Computed values

Crystal, Space group, Case, experiment, Theory, Remark, Result
half-Heusler TiCoAs, -, P = 16 GPa, -, r2SCAN meta-GGA, -, lowest optical phonon at the zone centre (negative if imaginary) 290.8 cm⁻¹; mean lattice thermal conductivity at 300 K 48.69 W/(m K); mean lattice thermal conductivity at 300 K with a single isotope of each element 50.02 W/(m K)
alpha-NaAlO2, -, -, -, r2SCAN + spin-orbit coupling, -, valence spin splitting 0.00 meV; valence spin splitting coefficient α 0.00 eV Å; conduction spin splitting 0.00 meV; conduction spin splitting coefficient α 0.00 eV Å
In2Ge2ScGaS6, C2, -, -, PET-MAD-S 1.6 (machine-learned potential), -, volume 22 Å³/atom
8H-ZnS, P6_3mc, +0.8% (11-20) biaxial strain, "unstrained ZnS (8-layer polytype, P63mc): volume 19.71 Å³/atom (diffraction)", r2SCAN meta-GGA, -, volume 20 Å³/atom
PbCdIn2Cl6, P4mm, -, -, r2SCAN+rVV10, -, mean Bader basin volume (Pb) 24.0 Å³; mean Bader basin volume (Cd) 16.7 Å³; mean Bader basin volume (In) 37.1 Å³; mean Bader basin volume (Cl) 32.5 Å³
Tl2ZrS3, P2_1/m, -, -, r2SCAN + spin-orbit coupling, "The undoped crystal's own electrons and holes change the coefficient by 10 μV/K or more up to 10¹⁸ per cm³ at 900 K, and the second set's often at heavier doping and lower temperature too. Those values hang on the gap, and on giving electrons and holes the same relaxation time. r2SCAN usually makes a gap too narrow. HSE06 gives these bands a gap of 1.31 eV", "undoped Seebeck coefficient (best conducting, 600 K) 845 μV/K; undoped Seebeck coefficient (best conducting, 900 K) 590 μV/K; undoped Seebeck coefficient (second, 600 K) -438 μV/K; undoped Seebeck coefficient (second, 900 K) -314 μV/K; undoped Seebeck coefficient (third, 600 K) 481 μV/K; undoped Seebeck coefficient (third, 900 K) 347 μV/K"
La2Si2O7(011) [P2_1/c] grown on AlGaAs2(112) [P-4m2] [zincblende (110)], -, -, -, r2SCAN+rVV10 with HSE06 band edges, -, valence offset (film less substrate) -2.67 eV; conduction offset (film less substrate) 2.53 eV
HfZr2Zn, Cmcm, -, -, r2SCAN meta-GGA, -, shear modulus 27 GPa; Young's modulus 75 GPa
Mg2CoRhGa3, Cm, "superlattice, 1/1 stacking", -, PET-OMat-S (machine-learned potential), -, volume 16 Å³/atom
ordered K0.5Li0.5MnSi2O6, C2/m, -, -, r2SCAN+U, -, largest spin moment within a sphere 3.26 μB
LaInO3, P6_3/mmc, -, -, HSE06 hybrid DFT, -, electronic permittivity 3.91; refractive index 1.98; birefringence 0.018; reflectance below the gap 0.108; electronic polarisability 9.23 Å³ per formula unit
BiNiF6, R-3, "Zn on the Ni site (Zn_Ni), 1-in-4 replacement", -, r2SCAN+rVV10, doubtful, spin polarisation near the Fermi level 19.42 %
LiBaPu2N4, Cmcm, -, -, r2SCAN meta-GGA, -, "electrons per atom (filled shells, N 2p) 3.9; band centre from the Fermi level (filled shells, N 2p) -2.55 eV"
CoTaTe2, P3m1, hole-type charge carriers, -, HSE06 + spin-orbit coupling, -, Seebeck coefficient at 300 K (doping 1e+18 per cm³) 514 μV/K; Seebeck coefficient at 300 K (doping 1e+19 per cm³) 319 μV/K; Seebeck coefficient at 300 K (doping 1e+20 per cm³) 150 μV/K; Seebeck coefficient at 300 K (doping 1e+21 per cm³) 30 μV/K
ordered Hf0.5Zr0.5Mn2, F-43m, +0.5% uniaxial deformation along [110], -, AM05, -, density of states within about 0.2 eV of the Fermi level 1.095 states/eV per atom; spin polarisation near the Fermi level 36.89 %; largest spin moment on one atom 0.818 μB
SrUNbO6, P-31c, -, -, r2SCAN+U, -, magnetisation 0.083 T
Ti14Ge3N12, P-6m2, -, -, r2SCAN meta-GGA, -, density 5.67 g/cm³; energy above competing phases 24 meV/atom; cohesive energy 6.32 eV/atom; states at Fermi level 0.40 per eV per atom
S, R-3m, -, "S (Fddd): volume 25.76 Å³/atom (298 K, diffraction)", BEEF-vdW, -, volume 24 Å³/atom
AlPSe, C2/m, at 300 K, -, r2SCAN+rVV10, -, frequency below which heat is carried (50%) 57 cm-1; frequency below which heat is carried (90%) 144 cm-1
Ca4PdPt, P4/mmm, -, -, r2SCAN meta-GGA, -, mean Bader basin volume (Ca) 17.0 Å³; mean Bader basin volume (Pd) 50.4 Å³; mean Bader basin volume (Pt) 51.8 Å³
La10Se19, P4_2/n, "Cl on the Se site (Cl_Se), Wyckoff position 2a (0.25, 0.25, 0.25)", -, HSE06 hybrid DFT, -, transition level above valence band (+1/0) 1.04 eV; transition level below conduction band (+1/0) 0.01 eV
Fm-3m NaCl(100) on R-3m B6O(0001), -, -, -, r2SCAN+rVV10, -, work of separation 0.339 J/m²; shortest distance across 1.93 Å; interface dipole -2.10 eV
NiPS, Pbcn, -, -, r2SCAN+rVV10, -, electron mass (along c) 0.90 m_e; electron mass (along b) 1.3 m_e; electron mass (along a) 3.5 m_e
ordered Hf0.5Zr0.5O2, Pc, "pair made of Ga on the Hf site and Ti on the Hf site (Ga_Hf–Ti_Hf), chemically ordered alloy", -, PBE0, the host may rearrange around Ga_Hf–Ti_Hf(+1); the host may rearrange around Ga_Hf(+1), binding energy (positive if they attract) (Ga_Hf(+1) + Ti_Hf(0) → Ga_Hf–Ti_Hf(+1)) 0.37 eV